According to r2SCAN, K2SbB3O8 (P21/c) (remark: without LO-TO splitting) has a highest zone-center phonon frequency of 1390 cm⁻¹.
According to PBEsol, CdScSbTe (R3m) (remark: without LO-TO splitting) has a highest zone-center phonon frequency of 226 cm⁻¹.
According to HSE06, Co2RhAl3 (Cmmm) (at the lattice parameters of Ru2RhAl3) (remark: without LO-TO splitting) has a highest zone-center phonon frequency of 333 cm⁻¹.
At the GFN1-xTB (tight binding) level, a 2D sheet of TiS2 (strained +1% along both in-plane axes) (remark: without LO-TO splitting) shows a highest zone-center phonon frequency of 296 cm⁻¹.
At the HISS level, Fe2Pd (Cmmm) (remark: doubtful: the run may have ended in a false, metastable or unconverged electronic or spin state; without LO-TO splitting) shows a highest zone-center phonon frequency of 314 cm⁻¹.
At the LDA level, Ca3PBr3 (Pm-3m) (remark: without LO-TO splitting) shows a highest zone-center phonon frequency of 239 cm⁻¹.
At the PBEsol level, BaAu2SiSe2Te2 (C2) (remark: without LO-TO splitting) shows a highest zone-center phonon frequency of 386 cm⁻¹.
According to PBEsol, IrAsTe (Pmn21) (remark: without LO-TO splitting) has a highest zone-center phonon frequency of 270 cm⁻¹.
At the r2SCAN level, SrGaTaO5 (C2/c) (remark: without LO-TO splitting) shows a highest zone-center phonon frequency of 913 cm⁻¹.
According to PBEsol, Ca2PdAu (Fm-3m) (under biaxial strain of -1% in the (110) plane) (remark: without LO-TO splitting) has a highest zone-center phonon frequency of 221 cm⁻¹.
At the HSE06 level, KH (Pm-3m) (at the lattice parameters of RbH) (remark: without LO-TO splitting) shows a highest zone-center phonon frequency of 204 cm⁻¹.
At the PET-OMAD-S (machine-learned potential) level, NbVInC (P-3m1) (remark: without LO-TO splitting) shows a highest zone-center phonon frequency of 692 cm⁻¹.
At the HSE06+D3(BJ) level, PtPO2F6 (Cmmm) (remark: without LO-TO splitting) shows a highest zone-center phonon frequency of 1580 cm⁻¹.
At the GFN1-xTB (tight binding) level, BeSe (P-3m1) (remark: without LO-TO splitting) shows a highest zone-center phonon frequency of 605 cm⁻¹. Experiment gives BeSe (F-43m) a highest zone-centre phonon of 501 cm⁻¹ (film, Raman scattering).
At the PBEsol level, CuCdAlS3 (Cm) ((001) biaxial strain, ε∥ = +2%, ε⊥ = 0) (remark: without LO-TO splitting) shows a highest zone-center phonon frequency of 443 cm⁻¹.
At the PBEsol level, Ta2RuNiSi2 (R3m) (remark: without LO-TO splitting) shows a highest zone-center phonon frequency of 334 cm⁻¹.